Simulation summary

CeNi2Al3 (space group P6/mmm, hexagonal)
functional: LAK
mean atomic volume: 16.8 Å^3/atom

Zr6N (space group P-31m)
functional: HSE06
mean atomic volume: 20.6 Å^3/atom

Y6Ir5 (space group Immm)
functional: r²SCAN
mean atomic volume: 21.5 Å^3/atom

CrTiCN (space group R3m, rhombohedral), under 7.5 GPa pressure
functional: r²SCAN
mean atomic volume: 9.2 Å^3/atom

γ′-tetracobalt nitride
functional: GGA-PBEsol
mean atomic volume: 9.9 Å^3/atom

Rb4PaF10 (space group C2/m, monoclinic)
functional: r²SCAN
mean atomic volume: 20.0 Å^3/atom

Hg2ZnSe3 (space group P3m1, trigonal), under 8 GPa pressure
functional: HSEsol
mean atomic volume: 23.6 Å^3/atom

Cr2O (space group P-3m1, trigonal)
functional: HISS
remark: not the ground state; doubtful
mean atomic volume: 9.3 Å^3/atom

omeiite (OsAs2)
functional: r2SCAN+D3
mean atomic volume: 16.8 Å^3/atom
expt.: volume 16.66 Å³/atom (298 K, diffraction)

L12 titanium trialuminide (space group Pm-3m, cubic)
functional: GGA-PBEsol
mean atomic volume: 15.4 Å^3/atom

Zr3Zn (space group Pm-3m, cubic)
functional: LDA
mean atomic volume: 19.2 Å^3/atom

Ni8Rh2Sn (space group C2/m, monoclinic)
functional: r²SCAN
mean atomic volume: 12.0 Å^3/atom

ferroelectric LiTaO3 (space group R3c), +1.5% biaxial strain in the (0001) plane
functional: GGA-PBEsol
mean atomic volume: 10.7 Å^3/atom
expt.: unstrained LiTaO3 (R3c): volume 10.57 Å³/atom (293 K, diffraction)

2H beta-gallium selenide, initial symmetry P63/mmc
functional: SCAN+rVV10
mean atomic volume: 24.5 Å^3/atom
expt.: volume 24.24 Å³/atom (diffraction)

Y6FeIn2 (space group P-62m, hexagonal)
functional: r²SCAN
mean atomic volume: 28.1 Å^3/atom

HfPt6Ag (space group P4/mmm, tetragonal)
functional: r²SCAN
mean atomic volume: 15.9 Å^3/atom

Fe3Co7 (space group P4/mmm, tetragonal)
functional: r²SCAN
mean atomic volume: 11.2 Å^3/atom

Sc2Pd12Ge7 (space group P-6, hexagonal)
functional: r²SCAN
mean atomic volume: 16.0 Å^3/atom

Ca2CoIrN2 (space group Pmmm)
functional: r²SCAN
mean atomic volume: 15.7 Å^3/atom

PdTl2F6 (space group P-3m1, trigonal)
functional: PET-MAD-S 1.6 (machine-learned potential)
mean atomic volume: 16.0 Å^3/atom

Ba4La2Fe3GaO12F2 (space group Pmma, orthorhombic)
functional: r2SCAN+U
mean atomic volume: 14.2 Å^3/atom

Sc4N2Te3 (space group Pnma, orthorhombic), uniaxial strain ε = -1.5% along [100]
functional: r²SCAN
mean atomic volume: 22.5 Å^3/atom

ScSiSe3 (space group R-3, rhombohedral), +1.5% isotropic strain within the (0001) plane
functional: r2SCAN+D3(BJ)
mean atomic volume: 24.7 Å^3/atom

CaCuSb (space group P63/mmc, hexagonal)
functional: r2SCAN+rVV10
mean atomic volume: 23.0 Å^3/atom
expt.: volume 23.29 Å³/atom (diffraction)